DFT results

| Crystal | Space group | Theory | Remark | Result | measured |
|---|---|---|---|---|---|
| V2Mo2Al3 | R-3m, no. 166 | r²SCAN | - | bulk modulus 181 GPa | - |
| Rb2PdBi2 | Cmcm, no. 63 | r2SCAN+rVV10 | - | energy above hull 0.0 meV/atom; cohesive energy 2.70 eV/atom; density 6.37 g/cm³; formation energy with spin-orbit coupling -0.453 eV/atom | - |
| YbPt3 | Pm-3m, no. 221 | r²SCAN | - | mean Bader basin volume (Yb) 12.2 Å³; mean Bader basin volume (Pt) 18.4 Å³ | - |
| amorphous Si24Ag20S56 | - | r2SCAN+rVV10 | a learned potential made the glass; this method failed its lab check; its conductivities tend to be low | Allen-Feldman thermal conductivity (600 K) 0.285 W/(m K) | - |
| full-Heusler Co2HfGa | - | r²SCAN | - | largest atomic moment 1.22 μB; magnetisation 0.00 T; size of the spin polarisation at Fermi level 0.00 %; lead of parallel spins over the best other order -58 meV per magnetic atom | saturation moment per atom 0.15 μB |
| Zr3Pd4In2 | P-3m1, no. 164 | r²SCAN | - | permittivity at 633 nm (ε1) 0.45; permittivity at 633 nm (ε2) 16 | - |
| 21H-silicon carbide | - | SevenNet-0 (machine-learned potential) | - | volume 10.5 Å³/atom | SiC (R3m): volume 10.33 Å³/atom (diffraction) |
| La3Ni4Al2 | C2/m | r²SCAN | - | elastic constant (C46) 2.0 GPa | - |